Ta2VCN2 in Amm2, (010) surface, 13.6 Å film
functional: MACE-MPA-0 (machine-learned potential)
surface energy per unit area: 2.7 J m⁻²

Cr₂W₂N₅ (chromium tungsten nitride) in I4/mmm, tetragonal
functional: r2SCAN
calculated E_gap: 0.0 eV

ordered BiI₀.₅Br₀.₅ in C2/m, monoclinic
functional: r2SCAN+rVV10
mass per unit volume: 6.81 g cm⁻³
decomposition energy (negative if stable): 19 meV/atom
atomisation energy per atom: 2.43 eV atom⁻¹

B₂O₃ (boric oxide) in Fdd2, orthorhombic
functional: r2SCAN
remark: without LO-TO splitting
maximum zone-center phonon frequency (no LO-TO splitting): 1530 cm-1

GaAlO₃ (gallium aluminum oxide) in R3c, rhombohedral
functional: r2SCAN
mass per unit volume: 5.32 g cm⁻³
decomposition energy (negative if stable): 14 meV/atom
atomisation energy per atom: 5.67 eV atom⁻¹

CsFeMo₂O₈ (cesium iron molybdenum oxide) in P-3, trigonal
functional: r2SCAN+U
modulus of rigidity (G): 16 GPa
Young's modulus (Y): 36 GPa

CeTiO₄ (cerium titanium oxide) in I4₁/amd, tetragonal
functional: PBE
E_f: -3.2 eV atom⁻¹

Er-Ga compound ErGa₂ in Imma, orthorhombic
functional: a learned potential, quasi-harmonic to first order, on a structure that the potential relaxed and DFT didn't
direction-averaged linear CTE at 300 K (MLIP): 14.1 ppm/K
mean αL (ML potential, 300–1000 K): 14.5 ppm/K
Grüneisen parameter γ at 300 K (MLIP): 1.68
αV KT (300 K, ML potential): 3.44 MPa/K
αa(300 K) from a machine-learned interatomic potential: 11.4 ppm/K
linear thermal expansivity parallel to b at T = 300 K (machine-learned force field): 17.4 ppm/K

Sn-Bi compound SnBi₂ in R3m, rhombohedral
functional: r2SCAN
V/N: 38 Å³ per atom

ilmenite-type silver bismuthate
functional: r2SCAN
mass per unit volume: 8.23 g cm⁻³
decomposition energy (negative if stable): 61 meV/atom
atomisation energy per atom: 3.40 eV atom⁻¹
density of states at the Fermi level: 0.15 per eV per atom
measured: density 8.18 g/cm³ (ilmenite-type, 296 K, from unit cell, neutron powder diffraction)

ZrVC₂ (zirconium vanadium carbide) in P4/mmm, tetragonal
functional: PBEsol
C13: 108.6 GPa
C33: 575.7 GPa
C44: 162.2 GPa
ν_VRH: 0.215
isotropic aggregate VP: 8.862 km/s
polycrystalline transverse sound velocity: 5.337 km/s

Mg₂IrH₃ (magnesium iridium hydride) in Fmmm, orthorhombic
functional: r2SCAN
ω_log (r2SCAN): 29.4 meV
r2SCAN-calculated λ × mean-squared phonon energy: 540 meV²

Ta-Re-Al compound TaRe₂Al in Fm-3m, cubic
functional: r2SCAN
E_f: -0.3 eV atom⁻¹

ScTiN₂ (scandium titanium nitride) in P4/nmm, tetragonal, 2/2 SL
functional: PBE
density of states within about 0.4 eV of the Fermi energy: 0.283 states/eV per atom

Tl₂PtCl₆ (thallium chloroplatinate) in Fm-3m, cubic
functional: HSEsol
magnetic moment per atom: 0.0 Bohr magnetons per atom

NiWN2 in P63/mmc
functional: r2SCAN
highest magnetic moment on any atom: 1.51 Bohr magnetons
ferromagnetic stabilization energy relative to the lowest competing magnetic order: -32 meV per magnetic atom

3C-silicon carbide, +2% [110] uniaxial strain
functional: LDA
calculated E_gap: 1.2 eV
measured: unstrained SiC (3C, F-43m): band gap 2.4 eV (indirect, low temperature)

rhombohedral dichromium trisulfide in R-3, rhombohedral
functional: r2SCAN
V/N: 17 Å³ per atom

ZrRu₂Si₂ (zirconium ruthenium silicide) in I4/mmm, tetragonal
functional: PBEsol
ρph(300 K) along the most conductive axis: 15.35 μΩ-cm
ratio of the largest to the smallest principal resistivity: 1.85
phonon-limited electrical resistivity at 77 K from the Ziman formula: 4.09 μΩ-cm
phonon-limited temperature coefficient of resistivity α (300 K): 0.36 % per K
τ_Drude(300 K): 8.9 fs
plasma frequency (PBEsol): 4.97 eV

Li3BN2 in P42/mnm
functional: r2SCAN+rVV10
magnetic moment per atom: 0.0 Bohr magnetons per atom

YbIn₂S₄ (ytterbium indium sulfide) in Cccm, orthorhombic
functional: r2SCAN
magnetic moment per atom: 0.0 Bohr magnetons per atom

SrAl₂Te₄ (strontium aluminum telluride) in I422, tetragonal
functional: HSE06
calculated direct band gap: 2.33 eV

CsCd2Se3 in P41212
functional: r2SCAN+rVV10
V/N: 32 Å³ per atom

Sr₇W₄O₁₉ (strontium tungsten oxide) in C2/c, monoclinic
functional: r2SCAN
mass per unit volume: 6.88 g cm⁻³
decomposition energy (negative if stable): 3 meV/atom
atomisation energy per atom: 6.23 eV atom⁻¹

Sr₃ZrHf₂O₉ (strontium zirconium hafnium oxide) in Cmmm, orthorhombic
functional: HSE06@PBE
calculated E_gap: 5.4 eV

BaS3 in P-421m, temperature: 300
functional: Boltzmann equation in r2SCAN
lattice thermal conductivity (κxx + κyy + κzz)/3 at 300 K (r2SCAN, BTE): 1.78 W/m-K
κ_lat along the lowest-conductivity axis (T = 300 K, r²SCAN): 1.67 W/m-K
lattice thermal conductivity anisotropy κ_max/κ_min at 300 K (r2SCAN): 1.1
mean phonon Γ/ω (r2SCAN, 300 K): 3.6 %
off-diagonal share of the lattice thermal conductivity at 300 K from r2SCAN Boltzmann transport: 5 %

Tc-Al compound Tc₃Al in P6₃/mmc, hexagonal
functional: PBEsol with the coupling to phonons
Sommerfeld coefficient: 21.41 mJ/(mol K²)

GaSe (gallium(II) selenide), two-dimensional crystal, bilayer, one layer rotated by 180°, Se directly above Ga
functional: HSE06
calculated direct gap Eg,dir: 2.534 eV

B3 aluminium phosphide, biaxial ε∥ = +1.6%, (110) plane
functional: PET-OMAD-S (machine-learned potential)
V/N: 21 Å³ per atom

3R-copper indium oxide
functional: HSE06
calculated E_gap: 1.7 eV

Au-Al compound Au₄Al in P4/mcc, tetragonal, spin-unpolarized
functional: r2SCAN
V/N: 18 Å³ per atom
measured: Au4Al (P213): volume 16.59 Å³/atom (diffraction)

Ti₂CGe MAX phase, +1.5% [0001] uniaxial strain
functional: LDA
energy relative to the unstrained structure: 2.233 meV/atom
uniaxial normal stress (compression negative): 3.873 GPa